1. Sr5MgZn2 in Fmmm, Zr substituting for Sr (9-fold site), 1 in 20: DFT (PBEsol) cell parameter a 12.08 Å, b 12.14 Å, lattice parameter c 15.48 Å, average distance from the dopant site to its 9 nearest neighbors 3.348 Å, relative change in mean atomic volume -3.147 %
2. MoFeIr₆ in P4/mmm: r2SCAN meta-GGA (remark: not the ground state) cell parameter a 3.843 Å, lattice parameter c 7.664 Å
3. Ca₂N in R-3m: r2SCAN meta-GGA cell parameter a 3.589 Å, lattice parameter c 19.301 Å [measured: a = 3.624, c = 19.1 Å (powder diffraction)]
4. AuGaS₂ in R-3m: r2SCAN meta-GGA cell parameter a 3.605 Å, lattice parameter c 21.50 Å
5. gray As, substitutional Pb dopant, biaxial ε∥ = +2.4% on (0001), 12.5% Pb: rev-vdW-DF2 cell parameter a 3.907 Å, average distance from the dopant site to its 3 nearest neighbors 2.802 Å, relative change in mean atomic volume 8.601 %
6. D022 VAl₃: PBE0 cell parameter a 3.729 Å, lattice parameter c 8.244 Å [measured: a = 3.78, c = 8.33 Å (D0_22)]
7. Sr₂TeI₂ in P-3m1: HSE06+D3 cell parameter a 4.757 Å, lattice parameter c 11.01 Å, calculated density 4.286 g cm⁻³, mean distance to the closest neighbouring atom 3.292 Å
8. Nb₂O₅ in C2/m, +2% axial strain in the [001] direction: r2SCAN meta-GGA cell parameter a 8.403 Å, b 6.744 Å, lattice parameter c 5.595 Å, calculated density 3.583 g cm⁻³, mean distance to the closest neighbouring atom 1.853 Å, shortest Nb–neighbor distance in the first coordination shell 1.815 Å [measured: unstrained Nb2O5 (phase not stated): density 4.47 g/cm³ (theoretical (fully dense))]